Simulation summary

Formula, Symmetry, Method, Remark, Electronic thermal conductivity by Wiedemann Franz at 300 K [W/(m K)], Bulk over shear modulus, Longitudinal sound speed [km/s], Transverse sound speed [km/s], Mean sound speed [km/s], Debye temperature [K], Minimum lattice thermal conductivity [W/(m K)], experiment
orthorhombic Hf2N, Pnnm, DFT-r2SCAN, "metallic, and in good metals electrons carry most of the heat", 26, 1.68, 5.17, 2.98, 3.31, 397, 1.0, -
Pt5CuAg2, I4/mmm, DFT-r2SCAN, "metallic, and in good metals electrons carry most of the heat", 93, 3.50, 4.01, 1.83, 2.06, 247, 0.69, -
PdAl2, Fm-3m, DFT-r2SCAN, "metallic, and in good metals electrons carry most of the heat", 120, 3.20, 5.75, 2.70, 3.04, 351, 0.93, -
Pt, Fm-3m, DFT-r2SCAN, "metallic, and in good metals electrons carry most of the heat", 79, 5.43, 4.00, 1.54, 1.74, 209, 0.64, "longitudinal speed of sound 4075 m/s (fcc), transverse speed of sound 1.67 km/s (298 K), mean speed of sound 1.933 km/s (Debye average of CRC Handbook measured speeds), Debye temperature 240 K (low-temperature value)"